HSE06 predicts that Ag2ZnSnS4 [I-42m] has an average volume per atom of 23.2 Å³ per atom.
r²SCAN+rVV10 predicts that selenium(I) bromide [P2_1/c] has an average volume per atom of 31.5 Å³ per atom. Experiment gives it a volume of 32.36 Å³/atom (diffraction).
PBE gives erbium ferrite [Pnma] an average volume per atom of 11.2 Å³ per atom. In the lab, it shows a volume of 11.15 Å³/atom (diffraction).
r2SCAN gives LiRh2Zn3 [Cmmm] an average volume per atom of 13.4 Å³ per atom.
r2SCAN predicts that MgTi4C4O [I4/mmm] has an average volume per atom of 10.1 Å³ per atom.
TPSS predicts that B2 cadmium(II) telluride has an average volume per atom of 26.6 Å³ per atom. Experimentally, CdTe (F-43m) has a volume of 34.01 Å³/atom (diffraction).
r²SCAN+D4 gives dehydroxylated pyrophyllite (Al2Si4O11) [P-1] an average volume per atom of 12.8 Å³ per atom. In the lab, Al2Si4O11 (P-1) shows a volume of 13.02 Å³/atom (diffraction).
PET-OMat-S (machine-learned potential) predicts that Ni10Au2InCo3 [Pmmm] has an average volume per atom of 12.4 Å³ per atom.
r²SCAN+D3(BJ)+SOC predicts that RbPtF6 [R-3m] (remark: doubtful: the cell's symmetry or starting geometry may have kept it from a lower structure) has an average volume per atom of 15.9 Å³ per atom.
PET-OMat-S (machine-learned potential) gives SrCaRh2Zn [Imm2] an average volume per atom of 21.9 Å³ per atom.
r²SCAN+rVV10 gives WCu4 [I4/m] an average volume per atom of 12.3 Å³ per atom.
r2SCAN gives KCu2(SO4)2(OH)·H2O [Cm] an average volume per atom of 10.6 Å³ per atom.
HSE06 predicts that V4N3 [I4/mmm] has an average volume per atom of 9.1 Å³ per atom.
r2SCAN predicts that Mg3MoN4 [Pmn2_1] has an average volume per atom of 12.8 Å³ per atom.
r2SCAN gives BaCuAl3Si3O12 [P-3] an average volume per atom of 14.0 Å³ per atom.
PBEsol gives Sr2AuIn [Amm2] an average volume per atom of 31.4 Å³ per atom.
r²SCAN+rVV10 gives FeAsF6 [R-3] (remark: not the ground state) an average volume per atom of 12.7 Å³ per atom.
GFN1-xTB (tight binding) gives beryllium selenide [P4/nmm] (-0.5% uniaxial strain along [100]) an average volume per atom of 19.2 Å³ per atom.
r2SCAN gives NaBi(CO3)2 [C2/c] an average volume per atom of 12.4 Å³ per atom.
r²SCAN+rVV10 gives FeCuAsI [C2/m] an average volume per atom of 20.5 Å³ per atom.
r2SCAN gives cubic GdNiSb an average volume per atom of 21.6 Å³ per atom.
r2SCAN gives MnCoGe2 [P2_1] an average volume per atom of 13.0 Å³ per atom.
B3LYP predicts that Li2Pd3B [P4332] has an average volume per atom of 13.5 Å³ per atom. Experiment gives it a volume of 12.83 Å³/atom (diffraction).
r2SCAN gives KPu2S6 [Immm] an average volume per atom of 24.8 Å³ per atom.
MACE-MPA-0 (machine-learned potential) predicts that La2Co2ZnCd [P-3m1] has an average volume per atom of 22.2 Å³ per atom.
r2SCAN predicts that KAlBi [Amm2] has an average volume per atom of 35.7 Å³ per atom.
PBEsol predicts that La2AgCu [Amm2] has an average volume per atom of 25.5 Å³ per atom.
r²SCAN+rVV10 predicts that Na2BiInSe4 [P2/m] has an average volume per atom of 25.1 Å³ per atom.
PBEsol gives Cu2CdSnS2Se2 [Fmm2] an average volume per atom of 22.3 Å³ per atom.
LDA predicts that Na2PdH6 [Fm-3m] has an average volume per atom of 9.9 Å³ per atom.
r2SCAN predicts that iridium [P6_3/mmc] has an average volume per atom of 14.2 Å³ per atom. Experiment gives Ir (Fm-3m) a volume of 14.15 Å³/atom (diffraction).
r2SCAN predicts that Mn3V3O8 [P1] has an average volume per atom of 10.9 Å³ per atom.